DFT results

1. MgVRu2 (P4/mmm): DFT (r2SCAN) (remark: metallic, and in good metals electrons carry most of the heat) electronic heat conductivity λe at 300 K by the Wiedemann–Franz–Lorenz law 44 W/(m·K), Pugh's ductility index (B/G) 2.04, longitudinal speed of sound 6.03 km/s, sound velocity vT (shear mode) 3.29 km/s, average elastic wave velocity vm 3.67 km/s, T_Debye 452 K, minimum lattice thermal conductivity 1.2 W/(m·K)
2. TiBaF5 (C2/c, #15): hybrid DFT (HSE06) maximum absolute site-projected moment within Ti spheres 0.70 μB
3. Np3Cs7O6Cl12 (I-43d, #220): r2SCAN+U magnetic moment per atom 0.14 μB per atom
4. AlPdCaSi2 (I-4m2, #119): MS0 V/N 17.6 Å³/atom
5. In4GaP3Sb2 (R3m), at 4 GPa: DFT (PBEsol) theoretical bandgap 0.00 eV
6. Ag4Ga (I4/m): DFT (r2SCAN) incompressibility 98 GPa
7. H2HgNCl (Pmma, #51), uniaxial [010] strain of +0.5%: G0W0+BSE lowest direct exciton binding energy 0.572 eV, n(589 nm) with excitonic effects 1.926
8. K2OHBr (P21/m, #11), potassium vacancy, Wyck. 2e, frac. coords [0.2, 0.25, 0.38]: hybrid DFT (HSE06) (remark: further charges may be stable) acceptor ionization energy (0/1-) 0.83 eV, Ec − ε(0/1-) 4.34 eV
9. Pd2GdSi2 (I4/mmm, #139): DFT (r2SCAN) per-atom electron population of the occupied Gd(5d) states 2.1, DOS-weighted average of E − EF over occupied Gd 5d states -2.67 eV, per-atom electron population of the occupied Gd(4f) states 7.0, DOS-weighted average of E − EF over occupied Gd 4f states -5.32 eV, per-atom electron population of the occupied Pd(4d) states 9.3, DOS-weighted average of E − EF over occupied Pd 4d states -3.89 eV
10. MoSc (P4/nmm, #129): DFT (PBEsol) theoretical bandgap 0.00 eV
11. BaLiB3S6 (Cc, #9): DFT (r2SCAN) E_hull 0.0 meV per atom, E_coh 4.70 eV/atom, mass per unit volume 2.47 g/cc
12. Ag2Bi2O3 (P4/nmm): r2SCAN+rVV10 formation enthalpy -0.70 eV/atom
13. CeTl2Br5 (Pnma, #62), Tl 4f7/2 core level: r2SCAN+U binding energy EB (E_VBM = 0) 117.63 eV
14. AgYMg2 (F-43m, #216): SevenNet-l3i5 (machine-learned potential) (remark: without LO-TO splitting) top zone-centre optical mode 208 1/cm
15. SrCaMg30O32 (P4/mmm): DFT (r2SCAN) per-atom electron population of the occupied O(2p) states 5.5, barycentre of the filled part of the O 2p band referenced to the valence band edge Ev -1.75 eV
16. CaWO4 (I41/a): DFT (r2SCAN) (remark: without LO-TO splitting) top zone-centre optical mode 925 1/cm; vs measured: highest zone-centre phonon 912 cm⁻¹ (scheelite, quoted from earlier observation)
17. In6Ga2Mn (P-62m, #189): DFT (PBEsol) (remark: doubtful: it relaxed to a cell whose proportions differ from the given one's by over 8%; without LO-TO splitting) top zone-centre optical mode 169 1/cm
18. ZnCa3O4 (Amm2, #38): hybrid DFT (HSE06) onset of the high-absorption region (α ≥ 10/μm) 4.957 eV, reflectance (589 nm) 7.242 %, real part of the complex refractive index at 589 nm 1.736, extinction coefficient at 589 nm 0.000, real part of the complex refractive index at 193 nm 1.949, extinction coefficient at 193 nm 0.235
19. Ni8Sr3B8 (P-1, #2): PBEsol+DMFT at 600 K with a fixed double counting, paramagnetic energy gap from paramagnetic DMFT 0.0 eV, DFT+DMFT mass enhancement factor 1.17, DMFT Sommerfeld coefficient per mole of formula units 17.9 mJ/(mol K²), maximum DMFT instantaneous local moment √⟨m_z²⟩ 1.05 μB, largest long-lived local moment of the paramagnet along a single axis from dynamical mean-field theory 0.05 μB
20. MgGeTeO6 (P-31c, #163), tellurium vacancy: r2SCAN with HSE06 band edges (remark: further charges may be stable) emission linewidth at 300 K for hole capture by the -1 charge state 0.71 eV
21. CsTb2Ag3Se5 (Cmcm): r2SCAN+rVV10 C11 92.4 GPa, C12 44.5 GPa, C13 22.8 GPa, C22 78.1 GPa, C23 25.2 GPa, C33 89.2 GPa
22. CoLu2B6 (Pbam, #55): DFT (r2SCAN) perceptual lightness L* 73, a* (CIELAB colour) -1, yellowness (b*) 2, C* value in CIELAB color space 2
23. Na2GeBrCl3 (Cm): r2SCAN+rVV10 theoretical bandgap 2.47 eV
24. HgPtCs2 (P-3m1, #164): DFT (r2SCAN) theoretical bandgap 0.00 eV
25. AuTlS2 (P4212, #90), elements: metals: hybrid DFT (HSE06) lowest formation energy of an AB + BA antisite defect pair 1.47 eV
26. TaNb2Cr2Mo (Cmmm), +1.2% biaxial strain in the (010) plane: SCAN DOS within ~0.2 eV of EF 0.781 states/eV per atom
27. RhNiAgF6 (P42nm, #102): r2SCAN+U shifted to the HSE06 gap n⊥c (λ = 589 nm) 1.96, nc(589 nm) 1.89
28. Ti2PdAl (Cmmm): DFT (r2SCAN) V/N 15.8 Å³/atom
29. HgBaO2 (P63/mcm, #193): r2SCAN+rVV10 shear modulus μ 19 GPa, Young's modulus 51 GPa
30. InBr2I (P63/mmc, #194): hybrid DFT (HSE06) c11 8.96 GPa, c12 6.72 GPa, c13 10.23 GPa, c33 22.80 GPa, c44 -0.23 GPa
31. tetragonal MoO2 (100) grown on β′-TaRu (110), coincidence cell 3: r2SCAN+rVV10 interfacial work of separation 3.22 J/m2, shortest nearest-neighbor distance across the interface 1.90 Å, contact potential 1.52 eV
32. CuCo3Ta2 (R-3m, #166): DFT (r2SCAN) lowest zone-centre optic mode frequency (negative when imaginary) -74.82 1/cm